SCAN run on rhombohedral Na1 S2 Y1 in R-3m finished: atomic volume = 22.4 Å³/atom; vs expt.: volume = 22.49 Å³/atom (302 K, diffraction)
r²SCAN+U run on Cu5Cr2O10 in P-1 finished: atomic volume = 11.8 Å³/atom
PBEsol run on tetragonal Ge1 Ni2 Pd1 Pt1 Si1 in P4mm finished: atomic volume = 12.9 Å³/atom
LDA run on NiAs-type NbS in P63/mmc finished: atomic volume = 14.8 Å³/atom; vs expt.: volume = 15.42 Å³/atom (diffraction)
r2SCAN run on T2-MgAl2C2 in P-3m1 finished: atomic volume = 11.4 Å³/atom; vs expt.: volume = 11.49 Å³/atom (298 K, diffraction)
r²SCAN+rVV10 run on triclinic Pt2 Se4 Te1 in P-1, without spin polarization finished: atomic volume = 24.2 Å³/atom
PBEsol run on trigonal Ag1 S2 Sc1 in P3m1 finished: atomic volume = 20.1 Å³/atom
r2SCAN run on macedonite (PbTiO3) finished: atomic volume = 13.2 Å³/atom; vs expt.: volume = 12.63 Å³/atom (diffraction)